crystal & symmetry & system & experiment & method & remark & result \\
\hline
TaSiGe2 & P3m1 & - & - & PBEsol & doubtful: it includes the strain energy of another functional's geometry & formation energy 0.66 eV per atom \\
YSc2Zr4Ir3 & P4/mbm & - & - & r2SCAN & - & highest vibration at Γ, without the longitudinal shift 235 cm⁻¹; lowest optical vibration 44 cm⁻¹; frequency of Sc in step with its own copies 151 cm⁻¹ \\
YZn3N3 & P6_3/mmc & - & - & r2SCAN & - & computed band gap 0.94 eV \\
LaMg3Sb3 & R3m & - & - & r2SCAN+rVV10 & - & volume 30.7 Å³ per atom \\
Ba6FeO7 & Immm & - & - & r2SCAN+U & - & volume 19.7 Å³ per atom \\
Rb2NaGdCl6 & P21/c & - & - & PET-OMat & - & rise of pressure for each kelvin at fixed volume and 300 K by a learned potential 2.03 MPa/K \\
LaTlPb2 & P4/mmm & - & - & r2SCAN & - & formation energy -0.54 eV per atom \\
rocksalt LaP & Fm-3m & - & - & LDA & - & Poisson's ratio (Hill average) 0.257; longitudinal speed of sound in a polycrystal 5.200 km/s; transverse speed of sound in a polycrystal 2.975 km/s; elastic Debye temperature 331.4 K \\
BAlP2 & P-4m2 & - & - & PBEsol & - & density 2.636 g/cm³; mean distance to the nearest neighbour 2.111 Å; lattice constant a 3.470 Å; lattice constant c 5.217 Å; mean distance from the B site to its 4 nearest neighbours 2.043 Å \\
LiHCl2 & Pmn2_1 & - & - & DD-RSH-CAM & - & computed band gap 9.53 eV \\
wurtzite CdTe & P63mc & at 3 GPa & - & PBEsol & - & lowest optical phonon at the zone centre (negative if imaginary) 21.25 cm⁻¹ \\
MnTi2O4 & P41 & u: 5.9, double counting: following, kelvin: 600 & - & PBEsol+DMFT at 600 K with U = 5.9 eV, paramagnetic & - & paramagnet's gap by DMFT 0.0 eV; paramagnet's largest lasting local moment along one axis by DMFT 4.8 μB; largest instantaneous local moment along one axis by DMFT 4.83 μB \\
BaCd3O4 & Pm-3m & - & - & LDA & doubtful: the cell and its end members may not have kept one structure & energy of mixing from CdO and BaO in the Fm-3m structure 196.1 meV/atom \\
AuZn2 & Fd-3m & - & - & r2SCAN & - & net magnetic moment 0.00 μB per atom \\
BaLaTi2O5 & P4/mmm & - & - & PBEsol+DMFT at 600 K & - & magnetic ions' share of the states at the poorer edge of the gap by DMFT, taken as 0 if there is no gap or a wide band sets it 0.0 % \\
AsI3 & - & isolated sheet & - & PBE & - & computed smallest direct gap 2.319 eV \\
K2PtBr4 & P4/mmm & +2% biaxial strain in the (001) plane & - & PBEsol & - & lowest optical phonon at the zone centre (negative if imaginary) 44.89 cm⁻¹ \\
LaScO3 & P-6m2 & on the lattice of LaLuO3 & - & PBEsol & - & bulk modulus 84 GPa \\
Pb2HoBiO6 & R3 & - & - & r2SCAN & 4f moments left out & net magnetic moment 0.00 μB per atom \\
body-centered cubic Rb & - & - & - & PW91 & - & density of states within about 0.2 eV of the Fermi level 0.889 states/eV per atom; mean Fermi velocity 7.328 10⁵ m/s \\
Cs4LuSc3O8 & P2_12_12_1 & - & - & r2SCAN & - & net magnetic moment 0.00 μB per atom \\
ThVN3 & R3c & - & - & DD-RSH-CAM with spin-orbit coupling & - & computed band gap 1.88 eV \\
rock-salt InN & Fm-3m & - & bulk modulus = 170 GPa & PBEsol & - & bulk modulus 179 GPa \\
KN3 & R-3m & - & KN3 (I4/mcm): volume = 16.62 Å³/atom (diffraction) & r2SCAN+rVV10 & - & volume 19.7 Å³ per atom \\